According to MS-B86bl, the (0001) face of SnAu$_2$Sb$_2$ in R-3m, no. 166 (8.0 Å slab) has a density of electronic states g(E) within roughly 0.2 eV on either side of the Fermi level of 0.936 states/eV per atom.
According to DFT-r2SCAN, Pt$_2$As in P6$_3$/mmc, no. 194 has an unscreened plasma energy of the conduction electrons of 5.05 eV, a minimum Drude plasma frequency over polarization directions of 4.88 eV, an energy of the lowest-lying plasmon of 15.53 eV, a quasi-static Q$_{LSPR}$ (−ε$_1$/ε$_2$) at 633 nm of 0.27, a solar absorptance α$_s$ (opaque) of 37 % and a visible light transmittance of a 10 nm film of 22 %.
According to DFT-PBEsol, BiCs$_2$SbO$_4$ in C2, no. 5 has a wavenumber of the lowest-lying optical phonon at the Brillouin zone centre (negative if imaginary) of 39.94 1/cm, a mean high-frequency relative permittivity of 3.871 and a directionally averaged long-wavelength refractive index of 1.967.
According to DFT-r2SCAN, AlCu$_2$S$_3$ in Imm2, no. 44 has an E$_{form}$ of -0.75 eV atom⁻¹.
According to DFT-r2SCAN, Zn$_4$AgPd in F-43m, no. 216 has a plasma frequency ω$_p$ of 6.46 eV, a root-mean-square Fermi velocity of 8.51 ×10⁵ m/s and a ρλ of 10.5 ×10⁻¹⁶ Ω m².
According to DFT-r2SCAN, the (100) face of rock salt CaO (CaO-terminated, with CaO beneath) has a Δz of surface Ca (positive away from the slab center) of -0.03 Å and a Δz of surface O (positive away from the slab center) of -0.05 Å.
At the DFT-r2SCAN level, Sn$_2$Au$_{15}$La$_2$ in R-3m, no. 166 shows a Fermi-level density of states of 0.44 per eV per atom.
At the DFT-r2SCAN level, MoCrP2 in Imm2 shows a zz component of the Mo electric-field-gradient tensor in its principal axis system of -0.83 ×10²¹ V/m², an asymmetry parameter of the electric field gradient at Mo of 0.34, an unsigned quadrupole coupling constant (QCC) of Mo of 0.442 MHz, a highest zero-field quadrupole resonance frequency of the Mo nuclei of 0.130 MHz, a zz component of the Cr electric-field-gradient tensor in its principal axis system of 1.40 ×10²¹ V/m² and an asymmetry parameter of the electric field gradient at Cr of 0.34.
At the DFT-PBEsol level, the (110) surface of Cr2Co in I4/mmm (8.5 Å film) shows a vacuum work function of 4.68 eV.
According to r²SCAN+rVV10, GeP2S6 in R3 has a 4s orbital population per Ge atom (occupied states) of 1.3, a Ge 4s-band center vs. VBM (occupied states) of -9.20 eV, a 4p orbital population per Ge atom (occupied states) of 2.2, a 3p orbital population per P atom (occupied states) of 2.9, a 3p orbital population per S atom (occupied states) of 4.4 and a S 3p-band center vs. VBM (occupied states) of -2.52 eV.
At the DFT-HSE06 level, LiCsF$_2$ in C2/c, no. 15 shows an electronic part of the relative permittivity (ε$_{el}$) of 2.16, a n of 1.47, a Δn of 0.005, an electronic zero-frequency reflectivity R(0) of 0.036 and an α$_e$ of 4.70 Å³ per formula unit.
According to r²SCAN+U, NiMgSiO$_4$ olivine (T = 600 K) has a cubic force at classical thermal amplitudes (% of harmonic) of 19, a % of heat-carrying phonon scattering from 4ph processes of 8 and a percentage contribution of tunneling to thermal conductivity of 12.
According to DFT-r2SCAN, K2Cu3P4O12F4 in P21/c has an energy above the convex hull of 0.0 meV/atom, an energy of cohesion of 4.76 eV atom⁻¹ and a mass per unit volume of 3.43 g/cm3.
According to DFT-r2SCAN, SnAgPd$_{14}$ in P4/mmm, no. 123 has a reflectivity at 450 nm of 61 %, a reflectivity at 550 nm of 65 %, a reflectivity at 633 nm of 69 % and a reflectivity at 650 nm of 70 %.
According to r²SCAN+U+rVV10 shifted to the HSE06 gap, Co$_2$RbCsCl$_8$ in P-1, no. 2 has a computed absorption edge offset above E$_g$ of 0.04 eV, an E$_{onset}$ (direct absorption, α = 10/μm) of 2.95 eV, a direct absorption coefficient at 589 nm of 0.00 per μm and an ideal solar cell efficiency for a 0.5 μm thick absorber with direct absorption only of 9.3 %.
At the DFT-r2SCAN level, GaPdRuZr in I-4m2, no. 119 shows an unsigned quadrupole coupling constant (QCC) of Ru of 25.0 MHz, a highest zero-field quadrupole resonance frequency of the Ru nuclei of 7.51 MHz, a zz component of the Pd electric-field-gradient tensor in its principal axis system of 3.08 ×10²¹ V/m², an asymmetry parameter of the electric field gradient at Pd of 0.00, an unsigned quadrupole coupling constant (QCC) of Pd of 49.1 MHz and a highest zero-field quadrupole resonance frequency of the Pd nuclei of 14.7 MHz.
According to EAM (force field), Pt$_9$FeW$_2$ in P4/mmm, no. 123 has a volume of 15.2 Å^3/atom.
According to r²SCAN+rVV10, Sn$_2$BaGeBr$_8$ in P2/m, no. 10 has an energy above the convex hull of 81 meV/atom, an energy of cohesion of 3.20 eV atom⁻¹, a mass per unit volume of 4.31 g/cm3 and a spin-orbit-corrected formation energy per atom of -1.108 eV atom⁻¹.
At the r²SCAN+U level, MnLi$_6$Br$_8$ in Fm-3m, no. 225 shows a density-of-states mass of conduction electrons of 6.9 m0, an effective DOS N$_c$ (T = 300 K) of 4.6e+20 cm⁻³, a CB1–CB2 separation within the CBM spin channel of 0.00 eV, a hole mass of 1.8 m0, an effective hole mass for density of states calculations of 2.6 m0 and an effective density of states in the valence band at 300 K of 1.1e+20 cm⁻³.
According to DFT-r2SCAN, bcc Tl has a single-crystal elastic constant C11 of 37.0 GPa, a single-crystal elastic constant C12 of 30.0 GPa and a single-crystal elastic constant C44 of 10.3 GPa. As measured, it has a C11 of 43 GPa (at 523 K, by inelastic neutron scattering), a C12 of 39 GPa (at 523 K, by inelastic neutron scattering) and a C44 of 12 GPa (at 523 K, by inelastic neutron scattering).
At the DFT-r2SCAN level, InZnRhZr in F-43m, no. 216 shows a volume of 17.2 Å^3/atom.
At the MACE-MPA-0 (machine-learned potential) level, PtMoTi$_2$ in P4/mmm, no. 123 shows a bulk modulus K of 176 GPa.
At the DFT-r2SCAN level, Rh$_4$La$_2$Ge$_3$P in P-4m2, no. 115 shows a zz component of the La electric-field-gradient tensor in its principal axis system of -1.62 ×10²¹ V/m², an asymmetry parameter of the electric field gradient at La of 0.70, an unsigned quadrupole coupling constant (QCC) of La of 8.07 MHz, a highest zero-field quadrupole resonance frequency of the La nuclei of 1.64 MHz, a zz component of the P electric-field-gradient tensor in its principal axis system of -3.52 ×10²¹ V/m² and an asymmetry parameter of the electric field gradient at P of 0.00.
According to DFT-r2SCAN, Ga$_3$In$_4$ZnBa$_2$ in P-4m2, no. 115 has a width of the energy range where the principal components of Re ε differ in sign of 0.00 eV and an average imaginary part of the interband relative permittivity (800–2500 nm) of 27.
According to DFT-r2SCAN, UVP in Pnma has a local magnetic moment on U of 1.03 μB and a local magnetic moment on V of -0.03 μB.
At the r²SCAN0 level, Ca2Al2O5 in Ima2 shows a computed width of the largest electronic gap close to E$_F$ of 6.529 eV and a computed electronic gap between occupied and empty levels of 6.529 eV.
According to DFT-PBEsol, Al$_5$N$_2$As$_2$Sb in R3m, no. 160 has an E$_{form}$ of -0.30 eV atom⁻¹.
According to DFT-r2SCAN, a GdSi contact to CdZnTe$_2$ (110) has an interfacial energy of 0.08 J m⁻².
At the r²SCAN with HSE06 band edges level, Sm on Pr's site in Pr2O2Te in I4/mmm (in the growth that favours it most) shows a midgap formation energy of 0.10 eV.
At the r²SCAN's bands fitted to HSE06's (with spin-orbit coupling) level, Ga$_3$CuAs$_2$Te$_2$ in C2, no. 5 (temperature: 600, bands: hse06, carriers: electrons, doping: 19) shows a band-gap energy of the bands employed, from HSE06 with spin-orbit coupling (SOC) of 0.84 eV.
At the DFT-HSE06 level, Y$_2$Se$_2$S in Cmcm, no. 63 shows an electronic part of the relative permittivity (ε$_{el}$) of 7.00, a n of 2.64, a Δn of 0.068, an electronic zero-frequency reflectivity R(0) of 0.204 and an α$_e$ of 19.7 Å³ per formula unit.
According to DFT-r2SCAN, Ag$_3$ZrSi in I4mm, no. 107 has an E$_{form}$ of -0.05 eV atom⁻¹.